Task: estimate the r2SCAN result for BaAu₂(AsO₄)₂ (space group No. 2).
Answer: volume 16 Å³ per atom

Task: estimate the HSE06+D3 result for Na6Si3OS8 (space group P21/c).
Answer: volume 20 Å³ per atom

Q: What does r2SCAN+rVV10 give for KTl₂Cl₃ (space group No. 71)?
A: The volume is 32 Å³ per atom.

Task: estimate the r2SCAN result for Pt₄SiB (space group No. 12).
Answer: volume 14 Å³ per atom

Q: What does r2SCAN give for Ta₂Pd₃Se₈ (space group No. 55)?
A: The volume is 24 Å³ per atom.

Task: estimate the HSE06 result for TaHf₇N₄ (space group No. 156) (-1.6% biaxial strain in the (0001) plane).
Answer: volume 15 Å³ per atom

Q: What does MACE-MPA-0 (machine-learned potential) give for Sr4Ni3PtIn4 (space group Pm)?
A: The volume is 24 Å³ per atom.

Q: What does r2SCAN give for Sc₈P₃Te₃Se (space group No. 166)?
A: The volume is 23 Å³ per atom.

Q: What does r2SCAN give for Zr2N2O (space group I4/mmm)?
A: The volume is 18 Å³ per atom.

Q: What does PBEsol give for Ba₂SF₂ (space group No. 164)?
A: The volume is 24 Å³ per atom.

Task: estimate the PBEsol result for ordered Al₀.₂₅Ga₀.₇₅N (space group No. 221).
Answer: volume 9 Å³ per atom

Q: What does r2SCAN give for Li3Ce2NpS6 (space group C2/m)?
A: The volume is 22 Å³ per atom.

Q: What does r2SCAN give for ZrTa₂B₆ (space group No. 191)?
A: The volume is 9 Å³ per atom.

Q: What does revPBE give for cubic BaF₂ (space group No. 225)?
A: The volume is 21 Å³ per atom.
Experimentally, it has a volume of 19.86 Å³/atom (diffraction).

Task: estimate the PBEsol result for chalcopyrite CuGaTe₂ (+3% uniaxial strain along [110]).
Answer: volume 27 Å³ per atom

Task: estimate the r2SCAN+rVV10 result for ZnGa₂SiS₆ (space group No. 5).
Answer: volume 21 Å³ per atom